With LDA, we obtain for RbFeF3 (Pm-3m) (remark: not the ground state) a highest spin magnetic moment among all atomic sites of 3.311 μ_B. Experimentally, it has an ordered moment of 4.6 μB (for Fe).
With HSE06, we obtain for TlSe-type TlInSe₂ a calculated minimum direct band gap of 1.10 eV. In the lab, TlInSe2 (I4/mcm) shows a smallest direct gap of 1.36 eV (TlSe type, single crystal, forbidden direct transition, extrapolated to zero pressure, optical absorption).
Calculations on CeRhGeN (No. 129) with r2SCAN yield a net magnetic moment μ of 0.00 Bohr magnetons per atom.
Calculations on TeBr₂Cl₂ (No. 121) with r²SCAN+rVV10 yield a V/N of 31.6 Å^3/atom.
With PBEsol, we obtain for LaCu2Si2 (I4/mmm) a density of states within about 0.2 eV of the Fermi energy of 0.279 states/eV per atom, a directionally averaged bare plasma frequency of 4.905 eV, an intraband plasma frequency ωp (E ∥ ab) of 4.903 eV, an unscreened plasma frequency along c of 4.911 eV, a direction-averaged ρλ of 15.50 10⁻¹⁶ Ω m² and a resistivity–mean free path product in the basal plane of 16.14 10⁻¹⁶ Ω m².
Calculations on TiRu (No. 221) (constrained to the HfRu lattice) with r2SCAN yield a λep of 0.150 and an electron mean free path λ (300 K) of 25.60 nm.
With r²SCAN+rVV10, we obtain for NaBeP (No. 194) a density of 2.07 g/cm3, a decomposition energy ΔEd (compound minus competing phases) of -114 meV atom⁻¹ and an E_coh of 3.45 eV/atom.
With r2SCAN, we obtain for K2ZnPdF6 (Fm-3m) a density of 4.19 g/cm3, a decomposition energy ΔEd (compound minus competing phases) of 17 meV atom⁻¹ and an E_coh of 3.72 eV/atom.
Calculations on Li₄Fe₃F₁₂ (No. 5) with r²SCAN+U yield a V/N of 10.3 Å^3/atom.
With CHGNet 0.3.0 (machine-learned potential), we obtain for 3C-SiC (uniaxially strained by +4.5% along [111]) a V/N of 10.7 Å^3/atom. In experiments on unstrained SiC (F-43m), the volume is 10.35 Å³/atom (diffraction).
Calculations on stumpflite (PtSb) with r²SCAN+rVV10 yield a V/N of 20.6 Å^3/atom. Measurements on PtSb (P63/mmc) find a volume of 20.10 Å³/atom (diffraction).
Calculations on AlB2-type YB₂ (No. 191) (under 3 GPa pressure) with PBEsol yield a 300 K lattice-scattering resistivity in the basal plane of 11.64 μΩ cm, a c-axis ρe-ph at 300 K of 14.47 μΩ cm, a λep of 0.377 and an electron mean free path λ (300 K) of 10.37 nm. As measured, YB2 (AlB2 type, P6/mmm) at ambient pressure has a resistivity of 39 μΩ cm (single crystal, in the basal plane). As measured, YB2 (P6/mmm) at ambient pressure has a resistivity of 39 μΩ cm (298 K).
With r2SCAN, we obtain for Na5InS4 (I-42d) a V/N of 26.7 Å^3/atom.
With r²SCAN+rVV10, we obtain for SrThN₂ (No. 166) a density of 7.97 g/cm3, a decomposition energy ΔEd (compound minus competing phases) of -184 meV atom⁻¹ and an E_coh of 6.09 eV/atom.
Calculations on WAs2 (C2/m) with PBEsol yield a density of states within about 0.2 eV of the Fermi energy of 0.391 states/eV per atom, a G_VRH of 95.15 GPa, a Hill Young's modulus EH of 239.4 GPa, a Poisson's ratio νH in the Hill approximation of 0.258, a longitudinal sound speed in the polycrystalline material of 5.140 km s⁻¹ and a polycrystalline shear wave velocity of 2.936 km s⁻¹.
Calculations on TiOCl (No. 59) (transition: Néel) with r²SCAN+rVV10 fit to orders, mean field yield a Néel temperature in the mean-field approximation from a fit to the energies of magnetic configurations of 187 K.
Calculations on MgGeN₂ (No. 156) ((0001) in-plane biaxial strain of +0.8%) with HSE06 yield a calculated band gap of 1.35 eV. Experimentally, MgGeN2 (Pna21) has a band gap of 4.28 eV (film, optical transmittance).
Calculations on Cu9Ga13S24 (P-4) with r2SCAN yield an electron effective mass m* of 0.49 m₀.
With PET-OMat-S (machine-learned potential), we obtain for InB2Al3N6 (P1) a formation enthalpy of -0.93 eV/atom.
Calculations on Li4NiTeO6 (C2/m) with r2SCAN yield a density of 4.80 g/cm3, a decomposition energy ΔEd (compound minus competing phases) of 21 meV atom⁻¹ and an E_coh of 4.32 eV/atom.
With PBEsol, we obtain for half-Heusler LuPdSb (F-43m) a G_VRH of 49.95 GPa, a Hill Young's modulus EH of 129.2 GPa, a C11 of 160.7 GPa, a C12 of 75.63 GPa and a C44 of 55.60 GPa.
With MACE-MPA-0 (machine-learned potential), we obtain for Pb₂Hg₂Se₃Te (No. 6) a bulk elastic modulus of 29 GPa.
Calculations on SrBe₂F₆ (No. 3) with HSE06 yield a calculated minimum direct band gap of 9.85 eV and a density of 3.16 g/cm3.
Calculations on Li₂GeF₆ (No. 136) with r2SCAN yield an energy of the self-trapped hole level above the valence band maximum of 4.31 eV and a hole self-trapping energy of 1.67 eV.